DFT results

With DFT-r2SCAN, we obtain for Cd2Zn2S3Te in P3m1 a volume of 24.5 Å³ per atom. With HISS, we obtain for WRuNi2 in I4/mmm a volume of 12.2 Å³ per atom. Calculations on Al5Cu3NiRu in P4mm with DFT-HSE06 yield a volume of 13.0 Å³ per atom. With r²SCAN+rVV10, we obtain for HgAsP in R3m a volume of 24.7 Å³ per atom. Calculations on YK2SbSe4 in P2/m with r²SCAN+rVV10 yield a volume of 28.7 Å³ per atom. Calculations on CoP in Pnma with revPBE yield a volume of 11.6 Å³ per atom. As measured, it has a volume of 11.66 Å³/atom (diffraction). With DFT-r2SCAN, we obtain for Zr7GdO15F in P1 a volume of 12.1 Å³ per atom. Calculations on In3AgLa12 in P4/mmm with DFT-r2SCAN yield a volume of 32.4 Å³ per atom. With r²SCAN+rVV10, we obtain for Ta2SiO7 in P2 a volume of 12.8 Å³ per atom. With r²SCAN+U, we obtain for AlFeCsF6 in Pnma a volume of 14.6 Å³ per atom. Calculations on SnIn2ZnN4 in I-4 with MACE-MPA-0+D3(BJ) (machine-learned potential) yield a volume of 14.6 Å³ per atom. With r²SCAN+SOC, we obtain for PdPt2Ta in Pmmn a volume of 15.4 Å³ per atom. Calculations on WYB4 in P6/mmm with DFT-r2SCAN yield a volume of 10.0 Å³ per atom. With DFT-PBEsol, we obtain for ZnP2 in I4_122 a volume of 17.9 Å³ per atom. Experiment gives ZnP2 (P43212) a volume of 19.82 Å³/atom (diffraction). Calculations on Sr3Sc2Si3O12 in Ia-3d with DFT-r2SCAN yield a volume of 12.3 Å³ per atom. With DFT-PBEsol, we obtain for TeS in P1 a volume of 26.1 Å³ per atom.